{"formula": "GaO", "sg": "Imm2", "xc": "HSE", "ε∞": 3.87, "index of refraction": 1.97, "birefringence Δn": 0.217, "R (below Eg)": 0.106, "electronic polarizability volume [Å³ per formula unit]": 3.57}
{"formula": "triclinic copper zinc tungsten oxide CuZnW2O8", "sg": "P1", "case": "evaluated at temperature T = 600 K", "xc": "r²SCAN", "phonon frequency at 50% of cumulative κ_lat (grain size 100 nm) [cm⁻¹]": 66, "phonon frequency at 90% of cumulative κ_lat (grain size 100 nm) [cm⁻¹]": 385}
{"formula": "Cs2RbScF6", "case": "(110) film, about 13 Å thick (on the ordered crystal's own axes)", "xc": "GGA-PBEsol", "calculated electronic band gap [eV]": 5.7}
{"formula": "rhombohedral indium telluride In3Te4", "sg": "R-3m", "xc": "r2SCAN+rVV10", "volume [Å³ per atom]": 31}
{"formula": "orthorhombic bismuth titanium oxide BiTi8O7", "sg": "Cmmm", "xc": "r²SCAN", "remark": "has imaginary modes; without LO-TO splitting", "ω_max(Γ) [cm⁻¹]": 563}
{"formula": "tetragonal magnesium vanadium oxide Mg2VO4", "sg": "I41/amd", "xc": "r2SCAN+U", "remark": "the magnetic order is undecided", "site magnetic moment (max.) [Bohr magnetons]": 0.76, "net magnetization [T]": 0.16, "FM stabilisation energy against the most favourable competing order [meV per magnetic atom]": 0.0}
{"formula": "trigonal intermetallic Cu3Ga3Al", "sg": "P-3m1", "xc": "r²SCAN", "intrinsic resistivity at 300 K [μΩ cm]": 9}
{"formula": "triclinic lutetium zirconium oxide Lu4Zr3O12", "sg": "P1", "xc": "r²SCAN", "remark": "signs depend on the cell's orientation", "piezoelectric charge coefficient d21 [pC/N]": -1.4, "piezoelectric charge coefficient d22 [pC/N]": 0.6, "piezoelectric charge coefficient d23 [pC/N]": 2.2, "piezoelectric charge coefficient d24 [pC/N]": -1.9, "piezoelectric charge coefficient d25 [pC/N]": -2.1, "piezoelectric charge coefficient d26 [pC/N]": -2.0}
{"formula": "orthorhombic barium tantalum oxynitride (BaTaO2N)", "sg": "Pmc21", "xc": "r2SCANh", "total magnetic moment per atom [μB per atom]": 0.0}
{"formula": "Na", "sg": "Im-3m", "xc": "GGA-PBEsol", "compression modulus [GPa]": 8, "expt.": "bulk modulus = 6.8 GPa (experimental value quoted from Kittel's table)"}
{"formula": "monoclinic intermetallic Sr3Pt7Zn2", "sg": "C2/m", "xc": "r2SCAN+SOC", "average DOS within approximately ±0.4 eV of the Fermi level [states/eV per atom]": 0.434}
{"formula": "trigonal Bi2Mg6Al3SbTe6", "sg": "P31m", "xc": "r2SCAN+rVV10", "volume [Å³ per atom]": 32}
{"formula": "rhombohedral Cs2Sn(IO3)6", "sg": "R-3", "case": "evaluated at temperature T = 600 K", "xc": "r²SCAN", "phonon frequency at 50% of cumulative κ_lat (grain size 100 nm) [cm⁻¹]": 32, "phonon frequency at 90% of cumulative κ_lat (grain size 100 nm) [cm⁻¹]": 180}
{"formula": "orthorhombic CaYCuTe2Se", "sg": "Cmcm", "xc": "r2SCAN + SOC", "remark": "The undoped crystal's own electrons and holes change the coefficient by 10 μV/K or more up to 10¹⁹ per cm³ at 900 K, and the second set's often at heavier doping and lower temperature too. Those values hang on the gap, and on giving electrons and holes the same relaxation time. r2SCAN usually makes a gap too narrow. HSE06 gives these bands a gap of 1.01 eV", "intrinsic Seebeck coefficient at 600 K [uV/K]": -11, "intrinsic Seebeck coefficient at 900 K [uV/K]": -34}
{"formula": "RhIr3Ga4", "sg": "P4/mmm", "xc": "r²SCAN", "Rh 4d projected DOS at the Fermi level (states/eV per Rh atom)": 0.69, "Ir 5d projected DOS at the Fermi level (states/eV per Ir atom)": 0.39, "Ga 4s projected DOS at the Fermi level (states/eV per Ga atom)": 0.067, "Ga 4p projected DOS at the Fermi level (states/eV per Ga atom)": 0.10}
{"formula": "Cu3Au4In", "sg": "I4/mmm", "xc": "r²SCAN", "calculated energy gap including spin-orbit interaction [eV]": 0.00}